Computed values

Al3 Co2 Ni1 (#123)
functional: MACE-MPA-0 (machine-learned potential)
volume per atom: 11.7 A^3/atom

Co1 Fe6 (#166), 1.5 GPa
functional: HSEsol
calculated electronic band gap: 0.00 eV

Co1 Ga2 Ge1 O6 (#15)
functional: r²SCAN+U
mh* (∥ c): 9.0 m₀

orthorhombic LaTaO4, +1.5% isotropic strain within the (100) plane
functional: r2SCAN meta-GGA
remark: without LO-TO splitting
highest-frequency Γ mode without LO–TO splitting: 817 cm-1
experiment: unstrained LaTaO4 (P21/c): highest zone-centre phonon 832 cm⁻¹ (polycrystal, 97.5% dense, infrared reflectivity fit)

Fe1 Mn2 Ni4 Pt2 (#71)
functional: MACE-MPA-0 (machine-learned potential)
remark: not the ground state
isotropic shear modulus μ (Hill approximation): 76.05 GPa
isotropic Young's modulus in the Voigt–Reuss–Hill (VRH) scheme: 198.8 GPa
highest Γ-point phonon frequency of the simulation cell: 232.8 cm-1
mixing enthalpy with respect to I4/mmm FePt4Ni4 and I4/mmm FeMn4Ni4: -63.25 meV atom⁻¹
νH: 0.307
polycrystalline longitudinal elastic wave velocity vl: 4.887 km/s

Ni1 O15 V9 (#2), (021) slab
functional: r²SCAN+rVV10
E_surf: 1.61 J m-2

P63/mmc BN(0001) on P2/c GdTaO4(010)
functional: r²SCAN+rVV10
ideal work of separation (W_sep): 0.324 J m-2
shortest interatomic distance across the interface: 2.75 Å
interface dipole (ID): -0.189 eV

Zr2AuB2 (Cmmm)
functional: r2SCAN meta-GGA
mass per unit volume: 9.327 g/cc
mean nearest-neighbor separation: 2.269 Å
cell parameter a: 3.144 Å
lattice parameter b: 13.34 Å
c: 3.404 Å
average of the 6 shortest interatomic distances from the Zr site: 2.518 Å

Al1 Ge1 Li1 (#216)
functional: r2SCAN meta-GGA
constant-volume specific heat (Cv, 298 K): 0.612 J/g·K

Cu2 Ni1 O4 (#15)
functional: r²SCAN+U
electron effective mass m*: 5.20 m₀

Ag2 As1 Cu1 Te4 (#82)
functional: HISS
volume per atom: 29.6 A^3/atom

Be4Sn4P4BiSb3 (P1)
functional: SCAN+rVV10
remark: doubtful: it includes the strain energy of another functional's geometry
mixing enthalpy with respect to Cc BeSnPBi and Cc BeSnPSb: 0.991 meV atom⁻¹

Mo1 S1 Te3 W1 (#156)
functional: TASK
remark: doubtful: the gap is so narrow that the bands may be crossed or inverted
calculated min. direct gap: 0.974 eV

Hf2 S3 Se5 Zr2 (#1), neutral Zr vacancy (next to 4 S and 2 Se), 24-atom supercell, elemental reference states
functional: SevenNet-l3i5+D3(BJ) (machine-learned potential)
remark: doubtful: the cell, or its vacuum, may be too small for this result
ΔEf: 6.77 eV

Cd7 Hg1 Te8 (#216)
functional: GW (G₀W₀@r²SCAN)
VBM quasiparticle weight Z: 0.76
Z_CBM: 0.78
bandgap calculated with spin–orbit coupling (SOC): 1.19 eV

Pd2 Si2 Tb1 (#139), (101) slab, top layer Tb, then Pd
functional: r2SCAN meta-GGA
work function: 2.51 eV